Calculated properties

According to PBEsol, K2LiOCl [P4/mmm] has a formation energy from the elements of -1.62 eV/atom.
According to r2SCAN, MgRhCuAu (0 0 1) [Pmmm] (outermost layer CuAu, subsurface MgRh and, on the other side, outermost layer MgRh, subsurface CuAu) has an average surface energy of 1.56 J m⁻² and a mean direction-averaged surface stress (tensile positive) of 1.6 N/m.
At the r2SCAN level, ordered Ga0.125Al0.875N [Cm] shows a C44 of 132 GPa, a C55 of 119 GPa, a C66 of 119 GPa, a C15 of -0.1 GPa, a C25 of -0.7 GPa and a C35 of 0.5 GPa.
At the r2SCAN+U+rVV10 level, MgV3I8 [C2/m] shows a θCW of 6.0 K.
At the r2SCAN level, ordered TiGe0.5Si0.5 [P2_1/m] shows a Ti 3d PDOS at EF (states/eV/Ti atom) of 0.42, a Ge 4s PDOS at EF (states/eV/Ge atom) of 0.003, a Ge 4p PDOS at EF (states/eV/Ge atom) of 0.044 and a Si 3p PDOS at EF (states/eV/Si atom) of 0.039.
According to r2SCAN+rVV10, Rb2CeTbSe4 [P2/m] has an energy separation to the next valence band of the same spin of 1.48 eV and an energy offset to the valence-band maximum of the other spin channel of 1.49 eV.
At the r2SCAN+SOC level, ordered CuInTe0.5S1.5 [C2] (remark: The undoped crystal's own electrons and holes change the coefficient by 10 μV/K or more up to 10¹⁹ per cm³ at 600 K and up to 10²⁰ at 900 K, and the second set's often at heavier doping and lower temperature too. Those values, of which some even have their sign reversed, hang on the gap, and on giving electrons and holes the same relaxation time. r2SCAN usually makes a gap too narrow. HSE06 gives these bands a gap of 1.01 eV) shows an undoped Seebeck coefficient at 300 K in the density-of-states scattering model of -513 uV/K, an undoped Seebeck coefficient at 600 K in the density-of-states scattering model of -228 uV/K and an undoped Seebeck coefficient at 900 K in the density-of-states scattering model of -142 uV/K.
According to r2SCAN, ε-cobalt monosilicide (+1.2% [110] uniaxial strain) (remark: without LO-TO splitting) has a highest Γ-point phonon frequency of 442 1/cm. Experiment gives unstrained CoSi (B20 cubic, P213) a highest zone-centre phonon of 423.4 cm⁻¹ (single crystal, 40 K, inelastic neutron scattering).
According to r2SCAN, In4Ge [C2/m] has a ρλ figure of merit along the worst transport axis of 11.0 ×10⁻¹⁶ Ω m².
At the PET-OMAD-S (machine-learned potential) level, CuGePTe [R3m] shows a lowest zone-centre optic mode frequency (negative when imaginary) of 48.35 1/cm.
According to r2SCAN, AuGeP (1 0 0) [C2] (outermost layer P, subsurface Ge) has an out-of-plane displacement of outer phosphorus atoms (positive away from the slab centre) of 0.06 Å.
According to r2SCAN, Gd3Zn11 [Immm] has a ρλ figure of merit along the worst transport axis of 21.2 ×10⁻¹⁶ Ω m² and a current spin polarization of 5 %.
At the r2SCAN+rVV10 level, a-Ge34Te42Se24 (remark: a learned potential made the glass) shows a phonon heat capacity Cv(500 K) in the harmonic approximation of 0.253 kJ/(kg K) and a phonon heat capacity Cv(600 K) in the harmonic approximation of 0.254 kJ/(kg K).
At the r2SCAN level, Sn3O4 [P21/c] shows a volume of 16.8 Å3/atom.
According to r2SCAN, Li2O2 [Immm] has an electric field gradient Vzz at Li of -0.131 ×10²¹ V/m², a quadrupole asymmetry parameter for lithium of 0.11, an absolute value of eQV_zz/h at the lithium nucleus of 0.127 MHz, a highest zero-field quadrupole resonance frequency of the Li nuclei of 0.064 MHz, an electric field gradient Vzz at O of 30.8 ×10²¹ V/m² and a quadrupole asymmetry parameter for oxygen of 0.00.
According to r2SCAN, mückeite (BiCuNiS3) (absolute temperature 300 K) has a median phonon MFP for thermal transport of 66 nm, a median vg (heat carriers) of 1.7 km/s and a median τph (heat carriers) of 42 ps.
According to r2SCAN, Y3Zn2Ga [P-3m1] has an elastic shear modulus of 41.1 GPa, an E of 102 GPa, a Poisson's coefficient ν of 0.25, a theoretical density of 5.69 g/cm³, an incompressibility K of 67.3 GPa and a universal anisotropy factor AU of 0.64.
At the r2SCAN+rVV10 level, amorphous As34Ag21Se23S22 (remark: a learned potential made the glass) shows a phonon heat capacity Cv(100 K) in the harmonic approximation of 0.234 kJ/(kg K), a phonon heat capacity Cv(150 K) in the harmonic approximation of 0.279 kJ/(kg K), a phonon heat capacity Cv(200 K) in the harmonic approximation of 0.301 kJ/(kg K), a phonon heat capacity Cv(250 K) in the harmonic approximation of 0.314 kJ/(kg K), a phonon heat capacity Cv(300 K) in the harmonic approximation of 0.321 kJ/(kg K) and a phonon heat capacity Cv(400 K) in the harmonic approximation of 0.329 kJ/(kg K).
At the PET-OMat-S (machine-learned potential) level, ordered Hf0.5Zr0.5O2 [P-4m2] ((001)-plane biaxial strain: +2.4%) shows a volume of 11.8 Å3/atom.
According to HISS, rocksalt titanium(IV) carbide (-1% [111] uniaxial strain) has a lowest zone-centre optic mode frequency (negative when imaginary) of 527.5 1/cm.
At the r2SCAN+U level, CsCrV2O7 [P2/c] (remark: the magnetic order is undecided) shows a net spin moment of 0.27 Bohr magnetons per atom.
At the HSE06 level, KSc2InS4 [P-6m2] shows a calculated energy band gap of 1.84 eV.
According to HSE06+SOC, the GaAs0.0625P0.875Sb0.0625/AlAs0.1875P0.8125 heterojunction, coherently strained to (001)-oriented GaP has a CBO (AlAs0.1875P0.8125 − GaAs0.0625P0.875Sb0.0625) of -0.561 eV, a VBO (GaAs0.0625P0.875Sb0.0625 − AlAs0.1875P0.8125) of 0.743 eV, a calculated band gap of GaAs0.0625P0.875Sb0.0625 of 1.847 eV and a calculated band gap of AlAs0.1875P0.8125 of 2.029 eV.
According to HSE06, full-Heusler TiFe2Ge [Fm-3m] has a formation energy from the elements of -0.09 eV/atom.